{"compound": "monoclinic BaZn2", "space_group": "#15", "system": "Zn 2p3/2 core level", "method": "HSE", "BE relative to E_F [eV]": 1018.56}
{"compound": "TaZr glass (atomic ratio Ta:Zr = 63:37)", "method": "r²SCAN", "remark": "a learned potential made the glass; some cells are partly ordered; this method failed its lab check", "total thermal conductivity at 300 K [W/m·K]": 5.77, "300 K electronic heat conductivity λ_e [W/m·K]": 5.28, "phonon thermal conductivity at 300 K [W/m·K]": 0.49}
{"compound": "monoclinic InMoO4F", "space_group": "#12", "system": "at 6 GPa", "method": "r²SCAN", "average volume per atom [Å3/atom]": 14}
{"compound": "orthorhombic germanium(II) fluoride", "space_group": "#19", "method": "r²SCAN and r²SCAN+rVV10", "n_a": 1.702, "refractive index for light polarized along the b axis": 1.778, "refractive index for light polarized along the c axis": 1.747}
{"compound": "tetragonal ordered PbS0.75Se0.25", "space_group": "#123", "method": "GGA-PBEsol", "remark": "doubtful: the gap is so narrow that the bands may be crossed or inverted", "calculated E_gap [eV]": 0.1}
{"compound": "tetragonal CaRu2Ge2", "space_group": "#139", "method": "r²SCAN+DMFT at 600 K with a fixed double counting", "magnetic-ion contribution to the states at the poorer edge of the DMFT gap (0 if there is no gap or a wide band sets it) [%]": 0.00}
{"compound": "rhombohedral CaOsF6", "space_group": "#148", "method": "r²SCAN", "E(VB) − E(VB−1) in the spin channel of the valence-band maximum [eV]": 0.62}
{"compound": "tetragonal BaCuIn2Sn", "space_group": "#107", "method": "r²SCAN", "principal EFG component V_zz at the Sn site [×10²¹ V/m²]": -3.23, "EFG asymmetry parameter η at the Sn site": 0.00}
{"compound": "monoclinic Pd5B2", "space_group": "#15", "system": "at a temperature of 300 K", "method": "r²SCAN", "remark": "metallic, and in good metals electrons carry most of the heat; the lattice part leaves out scattering by electrons, so may be too high", "electronic part of the thermal conductivity at 300 K derived from the electrical resistivity via the W–F law [W/m·K]": 38, "lattice thermal conductivity κ_L in the a direction [W/m·K]": 2.4, "phonon thermal conductivity along b [W/m·K]": 2.4, "LTC along the c-axis [W/m·K]": 3.5}
{"compound": "D024 ZrPd3", "method": "r²SCAN+D3", "formation enthalpy [eV per atom]": -0.9, "measured": "formation enthalpy = -338 kJ/mol, or -0.875 eV per atom"}
{"compound": "rhombohedral ordered Ge0.5Si0.5", "space_group": "#166", "method": "AFQMC on cohesion (with the RPA's size correction)", "cohesive energy from auxiliary-field quantum Monte Carlo [eV per atom]": 4.39, "ratio of the correlation contribution to the total cohesive energy [%]": 42}
{"compound": "alpha-tungsten monoboride", "space_group": "#141", "method": "r²SCAN", "Drude plasma frequency [eV]": 5.90, "Fermi velocity v_F (rms) [×10⁵ m/s]": 7.04, "ρλ [×10⁻¹⁶ Ω m²]": 10.6, "smallest intraband plasma frequency [eV]": 4.97, "maximum Drude plasma frequency [eV]": 6.31, "resistivity × MFP along the best axis [×10⁻¹⁶ Ω m²]": 9.33}